DFT results

Task: estimate the HSE06+D3 result for monoclinic C4H8N2O3 (P21) (at p = 1 GPa).
Answer: longest distance from O to its first shell of neighbours 1.261 Å and change in volume -3.812 %

Task: estimate the DFT (r2SCAN) result for monoclinic Ru6Nb5Sc (P2/m).
Answer: interband ε2 (0.5 eV) 54, interband ε2 (0.75 eV) 42, interband ε2 (1 eV) 43, interband ε2 (1.25 eV) 35, interband ε2 (1.5 eV) 31 and interband ε2 (2 eV) 28

Task: estimate the DFT (r2SCAN) result for filled skutterudite Ru4CeSb12.
Answer: elastic constant (C11) 210 GPa, elastic constant (C12) 50.0 GPa and elastic constant (C44) 48.4 GPa
Measurements on it find a C11 of 155 GPa (filled skutterudite, single crystal, 4.2 K, ultrasonic phase comparison).

Q: What does r2SCAN+rVV10 shifted to the HSE06 gap give for Na2ScNpTe4 (P2/m)?
A: The refractive index at long wavelengths is 2.73, the electronic permittivity is 7.47, the refractive index at 589 nm is 3.41, the birefringence at long wavelengths is 0.305, the birefringence at 589 nm is 0.921 and the onset of direct absorption at 1 per μm is 1.79 eV.

Task: estimate the DFT (r2SCAN) result for YCuSb (P-6m2).
Answer: energy of formation -0.8 eV/atom

Q: What does r2SCAN+rVV10 give for Na4Ge2Se5 (P-1)?
A: The distance to the next valence band is 0.00 eV.

Task: estimate the DFT (PBEsol) result for monoclinic Al2GaNP2 (Cm).
Answer: lowest optical phonon at the zone centre (negative if imaginary) 117.9 cm⁻¹

Q: What does PET-OMAD-S (machine-learned potential) give for tetragonal SrCsAs (P4/nmm)?
A: The elastic constant C44 is 4.00 GPa, the Poisson's ratio (Hill average) is 0.311, the longitudinal speed of sound in a polycrystal is 2.685 km/s, the transverse speed of sound in a polycrystal is 1.406 km/s and the elastic Debye temperature is 137.1 K.

Task: estimate the DFT (r2SCAN) result for orthorhombic Ba3SiF2 (Immm) (remark: doubtful).
Answer: lattice constant c 12.30 Å

Task: estimate the MACE-MPA-0 (machine-learned potential) result for tetragonal CoCdC4N4Se4 (I-4) (remark: doubtful: it relaxed to a cell whose proportions differ from the given one's by over 8%).
Answer: bulk modulus 4 GPa

Task: estimate the DFT (r2SCAN) result for melilite-type Be2Nd2SiO7 (absolute temperature 600 K).
Answer: frequency below which heat is carried in 100 nm grains (50%) 77 cm-1 and frequency below which heat is carried in 100 nm grains (90%) 336 cm-1

Task: estimate the HSE06+SOC result for the AlN–AlxGa1−xN (x = 0.625) heterointerface on AlN(0001).
Answer: electron barrier from the first layer into the second -0.644 eV, computed first layer's gap 5.636 eV and computed second layer's gap 4.692 eV

Task: estimate the r2SCAN+rVV10 result for a tetragonal Si3Ge(110) [diamond structure (100)]/cubic SrN2O6(100) junction.
Answer: work of separation 0.831 J/m², shortest distance across 1.56 Å and interface dipole -0.0704 eV

Q: What does rev-vdW-DF2 give for monoclinic VBaI4 (P2/m)?
A: The volume is 40 Å³/atom.

Task: estimate the r2SCAN shifted to the HSE06 gap result for rhombohedral TiY3Na4S8 (R-3m).
Answer: refractive index at 589 nm (across c) 2.29 and refractive index at 589 nm (along c) 2.16

Q: What does DFT (r2SCAN) give for orthorhombic ordered Mg0.25Cd0.5Zn0.25O (Imma) (absolute temperature 300 K)?
A: The frequency below which heat is carried (50%) is 57 cm-1 and the frequency below which heat is carried (90%) is 164 cm-1.